First-principles data

Compound  Space group  Case  Theory  Remark  Result  lab value
orthorhombic KSbSr  Pnma  -  r²SCAN+rVV10  -  density 3.50 g/cm³; energy above competing phases -41 meV/atom; cohesive energy 2.87 eV/atom  -
orthorhombic Al2As2InP  Imm2  -  LDA  -  hole mass (harmonic mean over directions) 0.165 m_e  -
tetragonal ordered TlIn0.5Ga0.5Se2  I-42m  -  revTPSS  -  volume 26.8 Å³ per atom  -
TiWPtCu  P4mm  -  PBE  -  density of states within about 0.2 eV of the Fermi level 1.019 states/eV per atom; mean Fermi velocity 2.124 10⁵ m/s  -
rutile CrO2  P42/mnm  -  r2SCAN  -  largest atomic moment 1.83 μB; magnetisation 0.83 T; size of the spin polarisation at Fermi level 100 %; lead of parallel spins over the best other order 49 meV per magnetic atom  saturation magnetisation 0.616 T (rutile)
D022 Al3Ti  I4/mmm  uniaxial strain ∥ [110]: -1%  PBEsol  -  volume 15.4 Å³ per atom  -
hexagonal PV  P63/mmc  lattice parameters set to TiP values  r²SCAN+SOC  -  density of states within about 0.2 eV of the Fermi level 1.118 states/eV per atom  -
tetragonal N2ScTi  I41/amd  -  r²SCAN, for the best-conducting or the mean polarisation  -  energy of the lowest plasmon for the best-conducting or the mean polarisation 1.93 eV  -
WO2  -  sheet, two layers, turned 180°, O over a hollow  rev-vdW-DF2  -  electron affinity 5.28 eV  -
orthorhombic B2F2Li2O3  Ccc2  -  DD-r²SCANH  -  excess of the least direct gap over the band gap by DD-r2SCANH 0.31 eV  -
CoTaTe2  P21/c  -  r²SCAN+rVV10  -  energy of formation -0.30 eV per atom  -
trigonal Ge2O6Pt  P-31m  temperature: 300, grain: 20  Boltzmann equation in PET-MAD (on a structure that the potential relaxed and DFT didn't)  -  free path beyond which half of the heat is carried at 300 K by the Boltzmann equation in a learned potential 113.7 nm; mean lattice thermal conductivity in grains of 20 nm at 300 K by the Boltzmann equation in a learned potential 10.6 W/(m K)  -
monoclinic ordered Sn0.3Ge0.4Si0.3  Cm  -  PBEsol  doubtful: it relaxed to a cell whose proportions differ from the given one's by over 8%  volume 25.2 Å³ per atom  -
beta-ClIn  -  -  r²SCAN+rVV10  -  volume 30.6 Å³ per atom  ClIn (P213): volume 29.56 Å³/atom (diffraction)
tetragonal ordered GaP0.25As0.25Sb0.5  I-4  -  r2SCAN  -  lowest optical phonon at the zone centre (negative if imaginary) 70.27 cm⁻¹  -
tetragonal AsFeZn  P4/nmm  -  r2SCAN  -  energy of formation -0.10 eV per atom  -